Computed values

orthorhombic calcium oxide CaO₂ in Pna2₁, No. 33 ((001) in-plane biaxial strain of -3%, no out-of-plane cell relaxation) was studied in DSH, where its calculated band gap equals 8.34 eV.
monoclinic thallium manganese zirconium sulfide Tl₂Mn₂ZrS₄ in C2/m, No. 12 was studied in DFT (r2SCAN), where its ΔEf equals -1.02 eV per atom.
Within DFT (r2SCAN), orthorhombic intermetallic CrFe₃ in Immm, No. 71 is found to have an Im ε_inter at ħω = 0.5 eV of 50, an Im ε_inter at ħω = 0.75 eV of 42, an Im ε_inter at ħω = 1 eV of 40, an Im ε_inter at ħω = 1.25 eV of 35, an Im ε_inter at ħω = 1.5 eV of 31 and an Im ε_inter at ħω = 2 eV of 26.
EuTaO4 in P2/c (at 300 K) was studied in DFT (r2SCAN), where its Λ_median of heat-carrying phonons equals 35 nm, its median phonon group velocity (heat-carrying modes) equals 2.7 km s⁻¹ and its median relaxation time τ of the heat carriers equals 12 ps.
Within DFT (r2SCAN), PdS2 in Pnnm is found to have an atomic volume of 20.3 A^3/atom. Experiment gives PdS2 (Pbca) a volume of 18.99 Å³/atom (diffraction).
Within HSE06+D3, orthorhombic intermetallic Cs₂CdPb in Cmcm, No. 63 is found to have a calculated smallest direct band-gap energy Eg,dir of 0.46 eV, a calculated SOC-corrected band gap of 0.41 eV, a mass per unit volume of 5.53 g cm⁻³ and an energy above the convex hull of competing phases of -25 meV atom⁻¹.
Within DFT (r2SCAN), Mn2Ni4Zn2C in I4/mmm is found to have a per-atom electron population of the occupied Mn(3d) states of 5.7, a normalized first moment of the occupied Mn 3d projected density of states about EF of -2.82 eV, a per-atom electron population of the occupied Ni(3d) states of 8.8, a normalized first moment of the occupied Ni 3d projected density of states about EF of -2.29 eV, a per-atom electron population of the occupied Zn(3d) states of 10 and a normalized first moment of the occupied Zn 3d projected density of states about EF of -7.37 eV.
monoclinic indium aluminum tin fluoride InAlSnF₆ in Cm, No. 8 was studied in r²SCAN+rVV10, where its shear modulus of elasticity equals 10.5 GPa, its Young's modulus E equals 27.9 GPa, its Poisson coefficient equals 0.33, its mass per unit volume equals 4.61 g cm⁻³, its B equals 21.9 GPa and its Ranganathan–Ostoja-Starzewski anisotropy index equals 6.7.
Within r²SCAN, against HSE06's band edges, Fe on Y's site in α-Y2Si2O7 in P-1 is found to have a donor ionization energy of 6.02 eV, an acceptor ionisation energy (EA − EV) of 2.86 eV and a deepest defect level measured from the nearest band edge of 2.86 eV.
monolayer WSeS stacked on monolayer HfSSe was studied in HSE06 with r²SCAN's spin-orbit shift, where its calculated bandgap of the bottom layer equals 1.411 eV and its calculated bandgap of the top layer equals 1.904 eV.
CsKMoBr6 in P312 was studied in r²SCAN+U+rVV10, where its total magnetic moment per atom equals 0.00 Bohr magnetons per atom.
Sr3Ni4Ge4 in I-43m was studied in DFT (r2SCAN), where its Sr-site Vzz equals -13.5 ×10²¹ V/m², its EFG asymmetry parameter η at the Sr site equals 0.00, its Sr quadrupolar coupling constant CQ (absolute value) equals 99.7 MHz, its highest Sr NQR frequency equals 16.6 MHz, its Ni-site Vzz equals 0.12 ×10²¹ V/m² and its EFG asymmetry parameter η at the Ni site equals 0.00.
Within DFT (r2SCAN), a (110) slab of pyroxene CaZnGe₂O₆ (outermost layer GeO₂, subsurface O) is found to have a filled surface-state position with respect to the VB maximum of 0.64 eV and a directionally averaged tensile surface stress of 1.6 N/m.
Within r²SCAN+U+rVV10, Rb3Cd2MnCl9 in P-3m1 is found to have a ΔE to next VB (same spin) of 0.21 eV.
Within hybrid DFT (HSE06), the Al_Ge defect in α-PbO2-type GeO₂ (remark: further charges may be stable) is found to have an ε(0/1-) − Ev of 0.81 eV and an Ec − ε(0/1-) of 3.16 eV.
Hf3Co2RhGa3 in P-62m was studied in DFT (r2SCAN), where its electronic density of states at the Fermi level N(EF) equals 0.65 per eV per atom.
Within r²SCAN+rVV10, YSi₂ (112̄0) (P6/mmm)/Ca₃BiN (100) (Pm3̄m), fit 3 is found to have a shortest interfacial contact distance of 1.72 Å and an interface dipole Δ of 1.72 eV.
orthorhombic EuZnGeS₄ in Fddd, No. 70 was studied in DFT (r2SCAN), where its total magnetic moment per atom equals 0.50 Bohr magnetons per atom.
The (010) surface of BiCuO2 in P21/m (ending in BiCuO2 over BiCuO2, from the bulk band edges) was studied in r²SCAN+rVV10, where its conduction band minimum below the vacuum level equals 3.70 eV.
Within r²SCAN+rVV10 with HSE06 band edges, P63/mcm Sc5Ge3(0001) on F-43m GaAs(111)B (remark: this method failed a lab check: a barrier's change between two metals on one substrate) is found to have an electron barrier height of 0.53 eV and a hole barrier height of 0.78 eV.
tetragonal intermetallic MnCo₂Al₂Ga₂ in P4/mmm, No. 123 ((2+2) SL) was studied in DFT (PBEsol), where its density of states N(E) averaged over approximately EF ± 0.4 eV equals 0.648 states/eV per atom, its spin polarization near the Fermi level equals -27.61 %, its largest on-site spin moment equals 1.749 Bohr magnetons, its magnetocrystalline anisotropy per atom (positive favours an easy axis over an easy plane) equals 0.014 meV atom⁻¹, its magnetocrystalline anisotropy energy density (positive for an easy axis) equals 0.175 MJ/m³ and its orbital part of the moment on the most strongly magnetic element equals 0.033 Bohr magnetons.
Within r²SCAN+rVV10, the neutral Arᵢ defect in rhombohedral magnesium nickel iridium oxide MgNi₂IrO₆ in R3, No. 146 (pure-element reservoirs, 40-atom supercell) (remark: doubtful: it includes the strain energy of another functional's geometry) is found to have a formation energy E_f of 7.54 eV.
Within r²SCAN+rVV10, orthorhombic rubidium thallium telluride Rb₃TlTe₄ in Immm, No. 71 is found to have an E above hull of 93 meV atom⁻¹, a crystal binding energy relative to isolated atoms of 2.62 eV per atom, a mass per unit volume of 4.44 g cm⁻³ and a formation enthalpy with spin-orbit coupling of -0.750 eV per atom.
Within HSE06+D3, rhombohedral tin tungsten sulfide Sn₁₁WS₂₄ in R3̄, No. 148 is found to have an atomic volume of 21.6 A^3/atom.